DFT results

Q: What does DFT (r2SCAN) give for SrRh₄As₃ (strontium rhodium arsenide) (P4/mmm)?
A: The absorption cross section per unit volume of a small sphere in water from 400 to 700 nm is 19 μm²/μm³ and the absorption cross section per unit volume of a small sphere in water from 700 to 1350 nm is 4.8 μm²/μm³.

Q: What does DFT (r2SCAN) give for CdZn₃S₄ (cadmium zinc sulfide) (Pmm2)?
A: The lowest zone-center optical phonon frequency (negative if imaginary) is 57.80 cm-1, the κ_l,avg (300 K) is 13.34 W m-1 K-1 and the orientation-averaged phonon thermal conductivity at 300 K for isotopically pure material is 14.11 W m-1 K-1.

Task: estimate the DFT-PBEsol result for CrMnB3 (Cmcm).
Answer: bulk modulus B 305 GPa

Task: estimate the hybrid DFT (HSE06) result for Rb₃Na₂ZnF₉ (rubidium sodium zinc fluoride) (P-3m1).
Answer: calculated band gap 0.00 eV

Q: What does r2SCAN+U shifted to the HSE06 gap give for MnFe₂Sb₂(PO₄)₆ (R-3)?
A: The energy at which direct absorption first reaches 1 per micrometre is 4.05 eV, the calculated absorption edge offset above E_g is 0.07 eV, the energy at which direct absorption first reaches 10 per micrometre is 4.46 eV, the direct absorption coefficient at 589 nm is 0.00 per μm and the ideal solar cell efficiency for a 0.5 μm thick absorber with direct absorption only is 0.0 %.

Q: What does r2SCAN with HSE06 band edges give for Pm at the Sr position in Sr₂ScGaS₅ (strontium scandium gallium sulfide) (Cmc2₁) (4a (0, 0.13, 0.36), allowed μ_i giving the lowest defect ΔH_f) (remark: further charges may be stable)?
A: The formation energy (charge +1, Fermi level at VBM) is -1.93 eV.

Task: estimate the r2SCAN+rVV10 result for intermetallic Ba₄Pd (P2/m).
Answer: principal EFG component V_zz at the Pd site -3.93 ×10²¹ V/m², η_Q(Pd) 0.13, magnitude of C_Q(Pd) 62.7 MHz and Pd NQR frequency ν_NQR (highest line) 18.7 MHz

Task: estimate the r2SCAN+U+rVV10 result for KVBrCl4 (C2/m).
Answer: V/N 27.9 Å^3/atom

Q: What does r2SCAN+rVV10 give for fcc Co (111)/BaGeF₆ (11-20) (remark: this method failed a lab check: work of separation)?
A: The work of separation (WoS) is 0.40 J m-2.

Task: estimate the DFT (r2SCAN) result for Co6NiPt (C2/m).
Answer: C46 -4.0 GPa

Task: estimate the DFT (r2SCAN) result for intermetallic Rh₆CuGa₅(132) (Cmmm).
Answer: specific surface energy 1.74 J m-2

Q: What does r2SCAN+rVV10 give for GaTiSbO₆ (P2₁2₁2)?
A: The E_f is -2.38 eV/atom.

Q: What does r2SCAN + spin-orbit coupling give for holes in CsGaS₂-mC16 (C2/c)?
A: The thermopower at 900 K for a doping level of 1e+18 cm⁻³ is 808 μV K⁻¹, the thermopower at 900 K for a doping level of 1e+19 cm⁻³ is 609 μV K⁻¹, the thermopower at 900 K for a doping level of 1e+20 cm⁻³ is 412 μV K⁻¹ and the thermopower at 900 K for a doping level of 1e+21 cm⁻³ is 220 μV K⁻¹.

Task: estimate the DFT (r2SCAN) result for lithium hexafluorogermanate (P321).
Answer: distance to the convex hull 0.0 meV per atom, cohesive energy 4.33 eV/atom and mass density 3.60 g/cm3

Task: estimate the DFT (r2SCAN) result for Y₂ScIrGa₃Ge₂(011) (Amm2) (Sc termination above Ge).
Answer: E_vac − E_F 3.63 eV

Q: What does DFT (r2SCAN) give for ErGa₂ in contact with AlN (0001)?
A: The specific interface energy γ_i is 1.69 J m-2.

Q: What does DFT (r2SCAN) give for V₃ZnN (vanadium zinc nitride) (Cmcm)?
A: The V/N is 11.8 Å^3/atom.

Task: estimate the r2SCAN with HSE06 band edges result for HfGe in contact with 4H-SiC (000-1) (remark: this method failed its lab check).
Answer: n-type barrier height 1.12 eV and p-type barrier height 2.01 eV

Q: What does DFT (r2SCAN) give for a vacancy of O next to a vacancy of Ti in rutile TiO2 (P42/mnm) (remark: sensitive to the host's soft mode; the host may rearrange around v_O–v_Ti(+1))?
A: The transition level (+1/−2) above E_v is 0.32 eV.

Task: estimate the r2SCAN with HSE06 band edges result for a native Zr interstitial in HZO (P-4m2) (growth conditions most conducive to defect formation) (remark: further charges may be stable).
Answer: formation energy (charge +1, Fermi level at VBM) -0.56 eV and formation energy (charge 0, Fermi level at VBM) 3.80 eV

Task: estimate the DFT (r2SCAN) result for intermetallic TaNiRhZn (F-43m).
Answer: calculated band gap 0.00 eV

Q: What does r2SCAN+rVV10 give for In7Bi3 (Cmmm)?
A: The V/N is 28.2 Å^3/atom.

Task: estimate the DFT (r2SCAN) result for SrGaSi (strontium gallium silicide) (P6₃/mmc).
Answer: E_f -0.55 eV/atom

Q: What does DFT (r2SCAN) give for GaSnF₅ (gallium tin fluoride) (Immm)?
A: The bulk modulus B is 79 GPa.

Task: estimate the DFT-PBEsol result for BaSrW₂O₈ (barium strontium tungsten oxide) (I-4m2) (remark: doubtful).
Answer: hole effective mass m_h* harmonically averaged over directions 2.390 m₀

Task: estimate the r2SCAN+U result for NaAgCrCl6 (C2).
Answer: principal EFG component V_zz at the Na site -0.187 ×10²¹ V/m², η_Q(Na) 0.05, magnitude of C_Q(Na) 0.469 MHz, Na NQR frequency ν_NQR (highest line) 0.235 MHz, principal EFG component V_zz at the Ag site -12.4 ×10²¹ V/m² and η_Q(Ag) 0.14

Q: What does DFT (r2SCAN) give for Ca₂AlSi (calcium aluminum silicide) (Amm2)?
A: The V/N is 26.0 Å^3/atom.

Task: estimate the r2SCAN+rVV10 result for K₂LiPa₃S₈ (potassium lithium protactinium sulfide) (Cm).
Answer: V/N 29.4 Å^3/atom

Q: What does r2SCAN + spin-orbit coupling give for holes in intermetallic Sr₃In₅ (Cmcm) (remark: The undoped crystal's own electrons and holes change the coefficient by 10 μV/K or more up to 10²¹ per cm³ at 300 K, up to 10²¹ at 600 K and up to 10²¹ at 900 K, and the second set's often at heavier doping and lower temperature too. Those values hang on the overlap, and on giving electrons and holes the same relaxation time. r2SCAN can close a real gap. HSE06 gives these bands no gap)?
A: The thermopower at 600 K for a doping level of 1e+18 cm⁻³ is 13 μV K⁻¹, the thermopower at 600 K for a doping level of 1e+19 cm⁻³ is 13 μV K⁻¹, the thermopower at 600 K for a doping level of 1e+20 cm⁻³ is 12 μV K⁻¹ and the thermopower at 600 K for a doping level of 1e+21 cm⁻³ is 9 μV K⁻¹.

Q: What does an estimate of Ce³⁺'s light (PBEsol ΔSCF and a learned potential's force constants) give for Cs2NaAcH6 (Fm-3m) (remark: in a strongly distorted host)?
A: The estimated Stokes shift of the Ce³⁺ emission is 0.46 eV and the estimated FWHM of each of the two Ce³⁺ emission bands at 300 K is 386 meV.

Task: estimate the HSE06 + spin-orbit coupling result for electron transport in Au₂SbS₂ (C2/m).
Answer: maximum S²σ/τ at 300 K 10 ×10¹⁰ W/(m K² s), maximum S²σ/τ at 600 K 20 ×10¹⁰ W/(m K² s) and maximum S²σ/τ at 900 K 31 ×10¹⁰ W/(m K² s)

Q: What does DFT (r2SCAN) give for BaPbAu₂As₂ (barium lead gold arsenide) (P-3m1) ((11-20) plane strained biaxially by +0.8%)?
A: The electronic DOS in a window of about ±0.2 eV centered on the Fermi energy is 0.147 states/eV per atom, the strain energy is 0.904 meV per atom and the mean biaxial stress (tension positive) is 0.763 GPa.